{"compound": "PdRuSrGe2", "space_group": "I-4m2", "method": "r²SCAN", "stiffness coefficient c11 [GPa]": 183, "stiffness coefficient c12 [GPa]": 72.1, "stiffness coefficient c13 [GPa]": 55.6, "stiffness coefficient c33 [GPa]": 95.9, "stiffness coefficient c44 [GPa]": 61.1, "stiffness coefficient c66 [GPa]": 82.1}
{"compound": "ThPoSe", "space_group": "Pnma", "method": "r2SCAN+rVV10", "average Bader charge of Th [e]": 2.07, "average Bader charge of Po [e]": -0.92, "average Bader charge of Se [e]": -1.16}
{"compound": "CuRhTi", "space_group": "I4mm", "system": "(110) surface plane, t_film = 8.9 Å", "method": "HSE", "calculated electronic band gap [eV]": 0.00}
{"compound": "L12 Fe3Ge", "method": "r²SCAN", "local magnetic moment on Fe [μB]": 2.73, "local magnetic moment on Ge [μB]": -0.14, "experimental value": "ordered moment 2.2 μB (for Fe, magnetization and Mossbauer spectroscopy)"}
{"compound": "MoW2V", "space_group": "P4/mmm", "method": "r²SCAN", "average Bader charge of V [e]": 0.81, "average Bader charge of W [e]": -0.38, "average Bader charge of Mo [e]": -0.05}
{"compound": "Pb6SSe4Te", "space_group": "P3m1", "system": "+2.4% biaxial strain in the (0001) plane", "method": "HSE", "calculated electronic band gap [eV]": 0.67}
{"compound": "In2Cu2SeS3", "space_group": "C2", "method": "HSE", "calculated electronic band gap [eV]": 1.09, "experimental value": "CuInSe0.5S1.5 (alloy, I-42d): band gap 1.33 eV (film, 295 K, optical transmission)"}
{"compound": "Zn2Au8Mn", "space_group": "C2/m", "method": "r²SCAN", "Au–Zn nearest-neighbor distance [Å]": 2.68, "Mn–Au nearest-neighbor distance [Å]": 2.78}
{"compound": "RuNi8", "space_group": "I4/mmm", "method": "MACE-MPA-0 (machine-learned potential)", "softest optical mode frequency at q = 0 (negative if unstable) [cm⁻¹]": 152.7}
{"compound": "γ-Ni2SiO4", "system": "temperature: 300", "method": "r2SCAN+U", "four-phonon contribution to the total scattering rate of heat-carrying phonons at 300 K (BTE, r2SCAN+U) [%]": 3.0, "thermal-conductivity-weighted median phonon mean free path Λ_50 at 300 K (Boltzmann transport, r2SCAN with Hubbard U) [nm]": 122.3}
{"compound": "Li2SnS3", "space_group": "Cc", "method": "r2SCAN+rVV10", "modulus of rigidity [GPa]": 15, "Young's modulus [GPa]": 41}
{"compound": "Zr6HfSc", "space_group": "Amm2", "system": "Sc_i^0 defect, 32-atom supercell", "method": "GGA-PBEsol", "electronic density of states near the Fermi level (within about 0.4 eV) [states/eV per atom]": 1.075}